Simulation summary

γ-CuBr (space group F-43m) | a model fitted to full electron-phonon transport (PBEsol, on bands fitted to HSE06's) | optimal orientation-averaged n-type S²σ from a model fitted to full e-ph matrix elements 4.9 μW/(cm K²)
RbK2VBr6 (space group R3, #146) | r2SCAN+U+rVV10 | E_above_hull 60 meV/atom | mass per unit volume 3.31 g/cm^3
Al$_2$B$_3$As$_3$Sb$_2$ (space group Imm2, no. 44), +3% uniaxial strain along [010] | DFT-r2SCAN | volume per atom 19.5 Å³/atom
Sc$_2$Pd$_3$Au$_2$ (space group C2/m, no. 12) | DFT-r2SCAN | N(E$_F$) 0.40 per eV per atom
CsIn$_5$S$_8$ (space group C2/m, no. 12) | DFT-r2SCAN (remark: without LO-TO splitting) | maximum zone-center phonon frequency (no LO-TO splitting) 341 cm-1
orthorhombic YF$_3$ (space group Pnma, no. 62), fluorine self-interstitial | r2SCAN with HSE06 band edges | zero-phonon line energy E$_{ZPL}$ for capture of an electron by the defect with charge 0 7.36 eV | relaxation energy for electron capture in charge state 0 2.48 eV | luminescence peak if a centre of charge 0 captures an electron radiatively 4.88 eV | PL FWHM (300 K, electron capture, initial charge 0) 0.98 eV
La2HfSe5 (space group Pnma), at 600 K | DFT-r2SCAN | frequency at 50% cumulative lattice thermal conductivity 37 cm-1 | frequency at 90% cumulative lattice thermal conductivity 113 cm-1
orthorhombic CdSnO$_3$ | DFT-r2SCAN | average atomic basin volume of cadmium from Bader analysis 13.9 Å3 | average atomic basin volume of tin from Bader analysis 9.7 Å3 | average atomic basin volume of oxygen from Bader analysis 12.3 Å3
CsTl$_2$AsO$_4$ (space group Imm2, no. 44) | DFT-r2SCAN | m$_e$* 0.46 m₀
Te$_2$Se (space group Pnnm, no. 58) | r2SCAN shifted to the HSE06 gap+SOC | long-wavelength index of refraction 4.76 | electronic part of the relative permittivity (ε$_{el}$) 22.7 | index of refraction at 589 nm 4.00 | optical birefringence (λ → ∞) 2.159 | Δn at 589 nm 1.430 | optical absorption edge at 1 μm⁻¹ (direct transitions only) 0.89 eV
HfS2, sheet | rev-vdW-DF2 | average two-dimensional elastic modulus E$_{2D}$ 82.90 N/m
GaNbO4 (space group I-4) | DFT (LDA) | volume per atom 24.9 Å³/atom; vs experimental value: GaNbO4 (C2): volume 12.59 Å³/atom (diffraction)